Calculated properties

| Crystal | Space group | Case | Theory | Remark | Result | experiment |
|---|---|---|---|---|---|---|
| a-Te75Ge25 | - | - | r²SCAN with HSE06's shift | a learned potential made the glass | index of refraction at 1550 nm 4.587 | - |
| alpha-V2O5 | Pmmn | Cl on O's site, site 4e at 0.25 0.1 0.49, in the growth that favours it most | r²SCAN+rVV10 with HSE06 band edges | further charges may be stable | defect formation energy of the 0 charge state for E_F at the valence band edge 1.77 eV | - |
| chalcopyrite copper gallium selenide | I-42d | - | DFT-PBE | - | E_f -0.5 eV/atom | formation enthalpy = -316.6 kJ/mol |
| 1T-HfTe2 | P-3m1 | I substituting for Te, 1 in 18 | MACE-MPA-0 (machine-learned potential) | doubtful: it includes the strain energy of another functional's geometry | substitution energy -0.3 eV | - |
| Co5Zr | F-43m | - | DFT-PBEsol | - | E_f -0.1 eV/atom | - |
| RaSiH6 | R-3m | - | DFT-r2SCAN | - | energy above hull (E_hull) 0.0 meV per atom; cohesive energy 2.79 eV/atom; theoretical density 4.51 g/cc; spin-orbit-corrected formation energy per atom -0.269 eV/atom | - |
| ZnAg2SiTe4 | I-4 | Al at the Si position (AlSi), in the growth regime where the defect forms most readily | r²SCAN+rVV10 with HSE06 band edges | - | defect formation energy of the 0 charge state for E_F at the valence band edge 0.72 eV; defect formation energy of the -1 charge state for E_F at the valence band edge 0.77 eV | - |
| P63/mmc Ta3AlC2 (0001) on top of R-3c AlF3 (0001) | - | - | r²SCAN+rVV10 | this method failed a lab check: work of separation | interface separation energy 2.05 J/m^2 | - |
| GaNiMg4 | I4/mcm | - | DFT-r2SCAN | - | abs. cross section per particle volume (small sphere in water, 400–700 nm) 14 μm²/μm³; abs. cross section per particle volume (small sphere in water, 700–1350 nm) 3.4 μm²/μm³ | - |
| NbFeEuCaO6 | F-43m | - | DFT-HSE06 | - | computed min. direct gap 0.60 eV | - |
| Ni6PdPt | Fm-3m | - | DFT-r2SCAN | - | V/N 12 A^3/atom | - |
| BaNb2O11P2 | R-3c | - | DFT-HSE06 | - | computed min. direct gap 4.09 eV; theoretical density 4.13 g/cc; energy relative to the most stable decomposition products -4 meV per atom | BaNb2O11P2 (R-3m): band gap = 3.55 eV (powder, UV/Vis spectroscopy) |
| ordered AgGaTe0.5S1.5 | C2 | - | GW (G0W0 from r²SCAN) | - | computed E_gap 2.0 eV | - |
| ordered HfVGe0.5Si0.5 | P4mm | - | DFT-r2SCAN | - | magnitude of the Ge quadrupole coupling constant 0.758 MHz; highest Ge NQR frequency 0.126 MHz; electric field gradient V_zz at Si -0.58 ×10²¹ V/m²; asymmetry parameter of the electric field gradient at Si 0.00 | - |
| VTe3 | P21/m | - | r²SCAN+rVV10 | - | shear elastic modulus 12.4 GPa; modulus of elasticity in tension 31.1 GPa; Poisson ratio 0.26; theoretical density 6.45 g/cc; incompressibility K 20.0 GPa; universal anisotropy factor A_U 2.2 | - |
| AgSm3SiS7 | P63 | - | DFT-r2SCAN | - | first moment of the normalized silver partial phonon density of states 114 cm^-1; first moment of the normalized samarium partial phonon density of states 102 cm^-1; first moment of the normalized silicon partial phonon density of states 394 cm^-1; first moment of the normalized sulfur partial phonon density of states 246 cm^-1 | - |
| ScMgSe2 | P-3m1 | Cl at the Se position (ClSe) (next to 3 Mg and 3 Sc), 1 of 18 replaced | DFT (LDA) | - | density of states N(E) averaged over approximately E_F ± 0.4 eV 0.428 states/eV per atom | - |
| ZnCdMgS3 | R3m | - | DFT-r2SCAN | - | lowest zone-center optical phonon frequency (negative if imaginary) 45.00 cm^-1 | - |
| InBa2Se4 | P-1 | - | r²SCAN+rVV10 | - | energy above hull (E_hull) 2 meV per atom; cohesive energy 4.23 eV/atom; theoretical density 5.30 g/cc | - |
| Au2ScCa | Fm-3m | - | DFT-PBEsol | - | incompressibility 86 GPa | - |
| Bi2AgSe3Cl | P21/m | N at the Se position (NSe), Wyck. 2e, frac. coords 0.05 0.25 0.15, defect's lowest-energy growth limit | r²SCAN+rVV10 with HSE06 band edges | - | defect formation energy E^f for a mid-gap Fermi level 3.03 eV | - |
| SnTlCaNa | F-43m | - | rev-vdW-DF2 | - | lowest zone-center optical phonon frequency (negative if imaginary) 49.17 cm^-1 | - |
| Sn2La4Ca2CN | I4/mmm | - | DFT-r2SCAN | - | V/N 27 A^3/atom | - |
| lead bromoiodide (PbIBr) | Pnma | Se at the Br position (SeBr) | r²SCAN+rVV10 with HSE06 band edges | - | transition level ε(3+/+) measured from the VBM 0.62 eV; transition level ε(3+/+) measured down from the CBM 2.64 eV; transition level ε(+/-) measured from the VBM 0.86 eV; transition level ε(+/-) measured down from the CBM 2.40 eV | - |
| Mg2GeO4 | Fd-3m | - | DFT-r2SCAN | - | V/N 10 A^3/atom | volume = 10.01 Å³/atom (diffraction) |
| BeCd3S3Se | P4/mmm | - | DFT-r2SCAN | - | reflectance at 589 nm 27.19 %; index of refraction at 589 nm 3.179; k at 589 nm 0.008; index of refraction at 193 nm 1.463; k at 193 nm 2.098 | - |
| SrAl2SiSn | P3m1 | - | PET-OMAD-S (machine-learned potential) | - | lowest zone-center optical phonon frequency (negative if imaginary) 65.25 cm^-1 | - |
| Nd3CoGe2 | Pnma | - | PBEsol+DMFT at 600 K with a fixed double counting | 4f levels left out | relative DMFT spectral weight of the magnetic ions at the poorer gap edge (taken as 0 for no gap or a gap set by a wide band) 0.00 % | - |
| CrBa2O4 | Pnma | Ba/Cr site exchange, charge: 0 | r²SCAN+U | ends as another defect, in which an exchanged atom lies far from the site that it was given | site-exchange energy for two neighboring atoms 5.25 eV | - |
| MnBa3Sb2O6 | P-3m1 | under an applied pressure of 9 GPa | DFT-r2SCAN | doubtful | longest O bond length in the first coordination shell 2.084 angstrom | - |
| ordered BaZr0.5Ti0.5S3 | R-3m | - | r²SCAN + spin-orbit coupling | The undoped crystal's own electrons and holes change the coefficient by 10 μV/K or more up to 10¹⁸ per cm³ at 300 K, up to 10¹⁹ at 600 K and up to 10²⁰ at 900 K, and the second set's often at heavier doping and lower temperature too. Those values, of which some even have their sign reversed, hang on the gap, and on giving electrons and holes the same relaxation time. r2SCAN usually makes a gap too narrow. HSE06 gives these bands a gap of 0.64 eV | intrinsic carrier concentration at room temperature 3e+17 per cm³; intrinsic carrier concentration at 600 K 5.5e+18 per cm³; intrinsic carrier concentration at 900 K 2.3e+19 per cm³ | - |
| Al2SiTe | I-42d | Ce on Al's site | r²SCAN+rVV10 with HSE06 band edges | - | E_ZPL (electron capture, initial charge +1) 1.02 eV; d_FC (electron capture, initial charge state +1) 0.32 eV; avg. phonon energy (e⁻ capture at q = +1) 22 meV; Huang–Rhys factor (lower bound) for electron capture in the +1 charge state 14.6; classical ΔE_b for nonradiative electron capture at charge +1 0.40 eV; PL peak position for radiative electron capture by the +1 charge state 0.71 eV | - |